Simulation summary

When Cs4U3Si4O17 [Cm] is calculated with HSE06, the electronic permittivity is 3.02, the refractive index is 1.74, the birefringence is 0.118, the reflectance below the gap is 0.073 and the electronic polarisability is 48.3 Å³ per formula unit.
We ran HSE06 on FePdF6 [R-3] and found that its electronic permittivity is 3.23, its refractive index is 1.80, its birefringence is 0.065, its reflectance below the gap is 0.081 and its electronic polarisability is 10.3 Å³ per formula unit.
We ran PBE+D3 on pyrite FeS2 and found that its electronic permittivity is 19.9. In the lab, it shows an electronic permittivity of 21.32 (infrared reflectivity oscillator fit).
We ran HSE06 on O6 Se2 Zr1 [P21/c] and found that its electronic permittivity is 3.31, its refractive index is 1.82, its birefringence is 0.157, its reflectance below the gap is 0.084 and its electronic polarisability is 14.9 Å³ per formula unit.
We ran r2SCAN+U and HSE06 on Cr1 Fe1 Mg14 O16 [Pmmm] and found that its electronic permittivity is 3.21, its ionic permittivity is 7.29, its refractive index is 1.79, its birefringence is 0.011, its reflectance below the gap is 0.081 and its electronic polarisability is 30.7 Å³ per formula unit.
We ran HSE06 on O4 Ru1 Y1 [P21/c] and found that its electronic permittivity is 7.10, its refractive index is 2.66, its birefringence is 0.291, its reflectance below the gap is 0.206 and its electronic polarisability is 11.5 Å³ per formula unit.
When LaPd2F8 [C2/m] is calculated with HSE06, the electronic permittivity is 3.11, the refractive index is 1.76, the birefringence is 0.220, the reflectance below the gap is 0.076 and the electronic polarisability is 16.1 Å³ per formula unit.
We ran HSE06 on Ba2 N4 Ti1 Zr1 [P4mm] and found that its electronic permittivity is 6.47, its refractive index is 2.54, its birefringence is 0.059, its reflectance below the gap is 0.190 and its electronic polarisability is 21.1 Å³ per formula unit.
When orthorhombic GdFeO3 is calculated with HSE06, the electronic permittivity is 5.12, the refractive index is 2.26, the birefringence is 0.041, the reflectance below the gap is 0.150 and the electronic polarisability is 7.97 Å³ per formula unit.
We ran r2SCAN on KLiSO4 [P63] and found that its electronic permittivity is 2.19, its ionic permittivity is 2.98, its refractive index is 1.48, its birefringence is 0.001, its reflectance below the gap is 0.037 and its electronic polarisability is 6.66 Å³ per formula unit. In the lab, it shows a refractive index of 1.469 (powder, at 589 nm, along c, grain immersion in white light) and a size of the birefringence of 0.0006 (II, at 546.1 nm).
When 6H-perovskite Ba3TmRu2O9 is calculated with HSE06, the electronic permittivity is 5.64, the refractive index is 2.37, the birefringence is 0.532, the reflectance below the gap is 0.166 and the electronic polarisability is 31.2 Å³ per formula unit.
We ran r2SCAN on Bi2P4O13 [C2/c] and found that its electronic permittivity is 3.10, its ionic permittivity is 10.4, its refractive index is 1.76, its birefringence is 0.063, its reflectance below the gap is 0.076 and its electronic polarisability is 26.1 Å³ per formula unit.